Computed values

Compound & Symmetry & experimental value & Method & Remark & Result \\
\hline
orthorhombic AgCl₃Fe & #20 & - & r2SCAN+rVV10 & - & largest atomic moment 3.51 μB; magnetisation 0.00 T \\
monoclinic FFe₂GeO₄ & #15 & - & r2SCAN+U & - & largest atomic moment 3.96 μB; magnetisation 0.00 T; lead of parallel spins over the best other order -17 meV per magnetic atom \\
orthorhombic Ge₂MgY₂ & #71 & - & r2SCAN & the magnetic order is undecided & largest atomic moment 0.15 μB; magnetisation 0.09 T; size of the spin polarisation at Fermi level 19 %; lead of parallel spins over the best other order 3.8 meV per magnetic atom \\
monoclinic GeMn₂O₆ & #14 & - & r2SCAN & - & largest atomic moment 2.41 μB; magnetisation 0.00 T; lead of parallel spins over the best other order -44.9 meV per magnetic atom \\
Rb2FeAuF6 & C2/m & - & r2SCAN+U & - & largest atomic moment 4.03 μB; magnetisation 0.00 T; lead of parallel spins over the best other order -4.6 meV per magnetic atom \\
monoclinic CoF₆Mn & #5 & - & r2SCAN+U & - & largest atomic moment 3.25 μB; magnetisation 0.00 T; lead of parallel spins over the best other order -81 meV per magnetic atom \\
monoclinic Mn₂NaO₄Rb & #12 & - & r2SCAN+U+rVV10 & - & largest atomic moment 3.34 μB; magnetisation 0.00 T; lead of parallel spins over the best other order -43 meV per magnetic atom \\
rhombohedral Fe₂MnS₄ & #160 & - & r2SCAN+rVV10 & - & largest atomic moment 3.87 μB; magnetisation 0.43 T; size of the spin polarisation at Fermi level 5 %; lead of parallel spins over the best other order -239 meV per magnetic atom \\
orthorhombic CuFe₂S₄Tl & #42 & - & HSE06+D3 & - & largest atomic moment 3.63 μB; magnetisation 0.00 T; lead of parallel spins over the best other order -326 meV per magnetic atom \\
CoTiF6 & R-3 & - & r2SCAN & - & largest atomic moment 2.62 μB; magnetisation 0.00 T; lead of parallel spins over the best other order -3 meV per magnetic atom \\
double perovskite Ba₂O₆ReZn & - & net moment 0.024 μB/atom (roughly, the net moment of a canted ferromagnet, at 2 K, by SQUID magnetometry, on a polycrystal) & r2SCAN & - & largest atomic moment 0.45 μB; magnetisation 0.09 T; lead of parallel spins over the best other order 13 meV per magnetic atom \\
monoclinic IrNiO₆Sr₂ & #12 & - & r2SCAN+U & - & largest atomic moment 1.69 μB; magnetisation 0.00 T; lead of parallel spins over the best other order -12 meV per magnetic atom \\
Mg2CrReO6 & R3 & - & r2SCAN+rVV10 & - & largest atomic moment 2.35 μB; magnetisation 0.00 T; lead of parallel spins over the best other order -29 meV per magnetic atom \\
tetragonal B₄FeMnTa₄ & #128 & - & r2SCAN & - & largest atomic moment 2.16 μB; magnetisation 0.00 T; size of the spin polarisation at Fermi level 0.0 %; lead of parallel spins over the best other order -29.2 meV per magnetic atom \\
trigonal Cr₃O₆Rb₂ & #162 & - & r2SCAN+U & the magnetic order is undecided & largest atomic moment 2.32 μB; magnetisation 0.62 T; size of the spin polarisation at Fermi level 100 %; lead of parallel spins over the best other order 0.0 meV per magnetic atom \\
Sr2NiO3Cl & P4/nmm & - & r2SCAN & the magnetic order is undecided & largest atomic moment 0.91 μB; magnetisation 0.11 T; size of the spin polarisation at Fermi level 100 %; lead of parallel spins over the best other order 0.0 meV per magnetic atom \\
monoclinic F₆MoTl & #12 & - & r2SCAN+U & the magnetic order is undecided & largest atomic moment 0.53 μB; magnetisation 0.09 T; lead of parallel spins over the best other order 0.0 meV per magnetic atom \\
monoclinic Au₂Cl₆Re & #11 & - & r2SCAN+rVV10 & - & largest atomic moment 1.64 μB; magnetisation 0.14 T; size of the spin polarisation at Fermi level 10 %; lead of parallel spins over the best other order 0.0 meV per magnetic atom \\
Ba3TiTe5 & Imm2 & - & r2SCAN+rVV10 & the magnetic order is undecided & largest atomic moment 1.23 μB; magnetisation 0.03 T; size of the spin polarisation at Fermi level 61 % \\
tetragonal BCo₂Ni & #82 & - & r2SCAN & - & largest atomic moment 1.77 μB; magnetisation 1.05 T; size of the spin polarisation at Fermi level 45 %; lead of parallel spins over the best other order 86.8 meV per magnetic atom \\
orthorhombic Co₄Fe₇Si₅ & #38 & - & r2SCAN & - & largest atomic moment 2.86 μB; magnetisation 1.10 T; size of the spin polarisation at Fermi level 76 %; lead of parallel spins over the best other order 110 meV per magnetic atom \\
tetragonal LaSi₂Tc₂ & #139 & - & r2SCAN & the magnetic order is undecided & largest atomic moment 0.38 μB; magnetisation 0.00 T; size of the spin polarisation at Fermi level 0.0 %; lead of parallel spins over the best other order -2 meV per magnetic atom \\
LiPdS & P4/nmm & - & r2SCAN & - & largest atomic moment 0.65 μB; magnetisation 0.24 T; size of the spin polarisation at Fermi level 77 %; lead of parallel spins over the best other order 5.6 meV per magnetic atom \\
cubic AgF₃Ni & #221 & - & PBE & - & largest atomic moment 1.55 μB; magnetisation 0.00 T; lead of parallel spins over the best other order -198 meV per magnetic atom \\